Calculated properties

Formula & Space group & Case & Theory & Result & expt. \\
\hline
La$_{8}$Ag & #139 & - & r2SCAN & real part of the dielectric constant at a wavelength of 633 nm -20; imaginary dielectric function ε$_{2}$(633 nm) 23 & - \\
CoReF6 & R-3 & - & r2SCAN+U & formation energy from the elements -2.4 eV/atom & - \\
Li2AgBr2Cl & Cmc21 & - & r2SCAN+rVV10 & V$_{zz}$(Br) 7.83 ×10²¹ V/m²; EFG asymmetry parameter η at the Br site 0.03; Br quadrupolar coupling constant C$_{Q}$ (absolute value) 58.4 MHz; highest Br NQR frequency 29.2 MHz; V$_{zz}$(Cl) -3.16 ×10²¹ V/m²; EFG asymmetry parameter η at the Cl site 0.85 & - \\
tetragonal WSi$_{2}$ & #139 & - & r2SCAN & isotropic modulus of rigidity 208 GPa; Young's modulus of a randomly oriented polycrystal 482 GPa; Poisson coefficient ν in the isotropic approximation 0.158; C$_{11}$ 452 GPa; C$_{12}$ 120 GPa; C$_{13}$ 98.8 GPa & shear modulus 204 GPa, Young's modulus 468 GPa, Poisson's ratio 0.15 (single crystal, ultrasonic pulse echo at room temperature), C11 442.8 GPa, C12 121.7 GPa, C13 81 GPa \\
Cu$_{2}$ZnSiS$_{4}$ & #42 & - & LDA & calculated bandgap 1.1 eV & Cu2ZnSiS4 (orthorhombic, wurtzite-derived, Pmn21): band gap 2.94 eV \\
SrThTa$_{2}$O$_{8}$ & #3 & - & r2SCAN & net magnetic moment μ 0.0 μ_B/atom & - \\
HfCoPt$_{2}$ & #139 & - & r2SCAN & imaginary part of the dielectric constant due to interband transitions at 0.5 eV 5.9; imaginary part of the dielectric constant due to interband transitions at 0.75 eV 12; imaginary part of the dielectric constant due to interband transitions at 1 eV 16; imaginary part of the dielectric constant due to interband transitions at 1.25 eV 19; imaginary part of the dielectric constant due to interband transitions at 1.5 eV 26; imaginary part of the dielectric constant due to interband transitions at 2 eV 21 & - \\
V3Fe4 & R-3 & - & r2SCAN & formation energy from the elements -0.1 eV/atom & - \\
Ba6Te3SCl2 & C2/m & - & r2SCAN+rVV10 & V$_{zz}$(S) -1.21 ×10²¹ V/m²; EFG asymmetry parameter η at the S site 0.12; S quadrupolar coupling constant C$_{Q}$ (absolute value) 2.03 MHz; highest S NQR frequency 1.02 MHz; V$_{zz}$(Cl) -1.53 ×10²¹ V/m²; EFG asymmetry parameter η at the Cl site 0.03 & - \\
Ag$_{2}$PbBr$_{4}$ & #12 & - & RS-DDH & calculated E$_{g}$^dir 4.213 eV & - \\
SrZnOS & #36 & - & r2SCAN & refractive index n$_{a}$ (E ∥ a) 2.161; refractive index for light polarized along the b axis 2.013; refractive index n$_{c}$ (E ∥ c) 2.000 & - \\
Li3CaCuN2 & Imma & - & r2SCAN & formation energy from the elements -0.5 eV/atom & - \\
Y4C2TeS & P-6m2 & - & r2SCAN & wavelength of the dip in reflectivity 410 nm; dip reflectance 22 % & - \\
Ba(110) on La2O3(0001) (A-type sesquioxide structure) & - & - & r2SCAN+rVV10 with HSE06 band edges & barrier height Φ$_{Bn}$ 0.66 eV & - \\
CaZnO$_{2}$ & #62 & electron carriers & r2SCAN + SOC & thermopower at 600 K for a doping level of 1e+18 cm⁻³ -456 μV/K; thermopower at 600 K for a doping level of 1e+19 cm⁻³ -262 μV/K; thermopower at 600 K for a doping level of 1e+20 cm⁻³ -100 μV/K & - \\
Ca$_{3}$Mg$_{2}$Zn & #63 & - & r2SCAN & mean net atomic charge of Ca from Bader analysis 1.02 e; mean net atomic charge of Mg from Bader analysis -0.10 e; mean net atomic charge of Zn from Bader analysis -2.86 e & - \\